Computed values

1. InNaSe₂ (I4/mcm): PET-OMAD-S (machine-learned potential) (remark: without LO-TO splitting) maximum zone-center phonon frequency (no LO-TO splitting) 235 cm-1
2. AlLiMo₂O₈ (P2): r²SCAN (remark: without LO-TO splitting) maximum zone-center phonon frequency (no LO-TO splitting) 915 cm-1
3. hexagonal diamond Si, [11̄00], [112̄0] shear strain component = +1.5%: PET-MAD-S 1.6 (machine-learned potential) (remark: without LO-TO splitting) maximum zone-center phonon frequency (no LO-TO splitting) 508 cm-1 [experimental value: unstrained Si (4-layer polytype, P63/mmc): highest zone-centre phonon = 516 cm⁻¹ (powder, Raman at room temperature)]
4. K₃Sb (P6₃/mmc): PBEsol (remark: without LO-TO splitting) maximum zone-center phonon frequency (no LO-TO splitting) 133 cm-1
5. LiSCN (R3m): HSE06 (remark: without LO-TO splitting) maximum zone-center phonon frequency (no LO-TO splitting) 2148 cm-1
6. PtAlCu2 (I-4m2): MACE-MPA-0 (machine-learned potential) (remark: without LO-TO splitting) maximum zone-center phonon frequency (no LO-TO splitting) 261 cm-1
7. N₃ThV (Ima2): r²SCAN (remark: without LO-TO splitting) maximum zone-center phonon frequency (no LO-TO splitting) 891 cm-1
8. GaIn₂P₃ (I4̄m2): PBEsol (remark: without LO-TO splitting) maximum zone-center phonon frequency (no LO-TO splitting) 341 cm-1
9. Mo₃Ta (Cmmm): PBEsol (remark: without LO-TO splitting) maximum zone-center phonon frequency (no LO-TO splitting) 259 cm-1
10. AcGaO₃ (R3̄c): r²SCAN (remark: without LO-TO splitting) maximum zone-center phonon frequency (no LO-TO splitting) 719 cm-1
11. Ag₅Au₃S₄ (R3̄m): r²SCAN (remark: without LO-TO splitting) maximum zone-center phonon frequency (no LO-TO splitting) 367 cm-1
12. wurtzite AlN, at the lattice parameters of GaN: PBEsol (remark: without LO-TO splitting) maximum zone-center phonon frequency (no LO-TO splitting) 651 cm-1 [experimental value: AlN (F-43m): highest zone-centre phonon = 646 cm⁻¹ (film, infrared spectroscopic ellipsometry)]
13. Cs₂Li₂O₄Ti (P1̄): HSE06 (remark: without LO-TO splitting) maximum zone-center phonon frequency (no LO-TO splitting) 787 cm-1
14. AlCu₂Ni (F4̄3m): EAM (force field) (remark: without LO-TO splitting) maximum zone-center phonon frequency (no LO-TO splitting) 278 cm-1
15. Nb₂Ru₃Ti (P3̄m1): MACE-MPA-0 (machine-learned potential) (remark: without LO-TO splitting) maximum zone-center phonon frequency (no LO-TO splitting) 201 cm-1
16. AlGa₂PSb₂ (I4̄m2): PBEsol (remark: without LO-TO splitting) maximum zone-center phonon frequency (no LO-TO splitting) 352 cm-1
17. AgCuRu (P3m1): PBEsol (remark: without LO-TO splitting) maximum zone-center phonon frequency (no LO-TO splitting) 235 cm-1
18. hexagonal GaN, 12 GPa: PBEsol (remark: without LO-TO splitting) maximum zone-center phonon frequency (no LO-TO splitting) 729 cm-1 [experimental value: GaN (P63mc) at ambient pressure: highest zone-centre phonon = 692 cm⁻¹ (300 K, inelastic x-ray scattering)]
19. InLu₂N₃ (P3̄m1): PET-MAD-S 1.6 (machine-learned potential) (remark: without LO-TO splitting) maximum zone-center phonon frequency (no LO-TO splitting) 583 cm-1
20. ilmenite-type GeMgO₃ (R3̄), 12 GPa: PBEsol (remark: without LO-TO splitting) maximum zone-center phonon frequency (no LO-TO splitting) 744 cm-1 [experimental value: GeMgO3 (R-3) at ambient pressure: highest zone-centre phonon = 719 cm⁻¹ (powder, 293 K, Raman spectroscopy)]
21. monteponite (CdO): r²SCAN (remark: without LO-TO splitting) maximum zone-center phonon frequency (no LO-TO splitting) 264 cm-1 [experimental value: highest zone-centre phonon = 262 cm⁻¹ (rocksalt, infrared measurements)]
22. 3R-CuGaO₂: PBEsol (remark: without LO-TO splitting) maximum zone-center phonon frequency (no LO-TO splitting) 705 cm-1 [experimental value: highest zone-centre phonon = 729 cm⁻¹ (rhombohedral delafossite, Raman spectroscopy)]
23. cubic SZn: PBEsol (remark: without LO-TO splitting) maximum zone-center phonon frequency (no LO-TO splitting) 281 cm-1 [experimental value: highest zone-centre phonon = 277 cm⁻¹ (Raman scattering at room temperature)]
24. YScAlN3 (P3m1): PBEsol (remark: without LO-TO splitting) maximum zone-center phonon frequency (no LO-TO splitting) 660 cm-1